{"formula": "BaAg2Se2", "sg": "P-3m1", "xc": "DFT-PBEsol", "volume [Å³ per atom]": 25.3}
{"formula": "Hf2CuAs3", "sg": "P-4m2", "xc": "PET-OMat-S (machine-learned potential)", "volume [Å³ per atom]": 18.3}
{"formula": "IrRu2O5", "sg": "Pmn2_1", "xc": "DFT-r2SCAN", "volume [Å³ per atom]": 10.8}
{"formula": "AlB2N3", "sg": "Imm2", "xc": "MS0", "volume [Å³ per atom]": 7.2}
{"formula": "CaO2", "sg": "Pa-3", "xc": "PET-OMat-S (machine-learned potential)", "volume [Å³ per atom]": 13.6}
{"formula": "Ga4Cu2PdCa", "sg": "R-3m", "xc": "DFT-r2SCAN", "volume [Å³ per atom]": 17.1}
{"formula": "AlGa3P2N2", "sg": "Cmm2", "xc": "DFT (LDA)", "volume [Å³ per atom]": 15.2}
{"formula": "ordered GaSe0.5S0.5", "sg": "R3m", "case": "(0001) plane strained biaxially by -1%", "xc": "r2SCAN+D3(BJ)", "volume [Å³ per atom]": 22.6}
{"formula": "C10H10AuClN2S2", "sg": "C2/c", "xc": "r2SCAN+rVV10", "volume [Å³ per atom]": 11.8}
{"formula": "B2 RuZr", "xc": "r2SCAN0", "volume [Å³ per atom]": 17.2, "experimental value": "volume = 17.16 Å³/atom (diffraction)"}
{"formula": "AgAuBaGe2", "sg": "I-4m2", "xc": "DFT-r2SCAN", "volume [Å³ per atom]": 22.8}
{"formula": "Fe3MoHf2", "sg": "R-3m", "xc": "DFT-r2SCAN", "volume [Å³ per atom]": 15.3}